Formula, Symmetry, System, experimental value, Method, Sommerfeld coefficient γ [mJ/(mol K²)]
TaMn₂Ga, Fm3̄m, -, -, PBEsol+DMFT, 45.00
FeIr3, P63/mmc, on the lattice of WIr3, -, PBEsol+DMFT, 29.856
CaLaRu₄Ge₄, P4/mmm, -, -, PBEsol+DMFT, 13.64
ScRuGa, Imma, -, -, PBEsol+DMFT, 5.211
Cr₃Ru, Cmcm, -, -, PBEsol+DMFT, 16.224
Ni₃Ge, P6₃/mmc, -, -, PBEsol+DMFT, 6.588
Cr2Rh2C, R-3m, "(10-11) surface, 7.0 Å film", -, PBEsol+DMFT, 18.390
RuO₂, C2/m, -, "RuO2 (P42/mnm): Sommerfeld coefficient 5.13 mJ/(mol K²) (from 1.1 to 10 K, from the heat capacity, on a single crystal)", PBEsol+DMFT, 7.152
MoV4, I4/m, on the lattice of MoFe4, -, PBEsol+DMFT, 18.145
Sc₃Ni₂Ag, P4/mmm, -, -, PBEsol+DMFT, 11.970
Ti₃In₂(101̄1) slab, R3̄m, 7.8 Å film, -, PBEsol+DMFT, 21.250
WCr₂O₈, P3̄m1, on the lattice of WMo2O8, -, PBEsol+DMFT, 12.42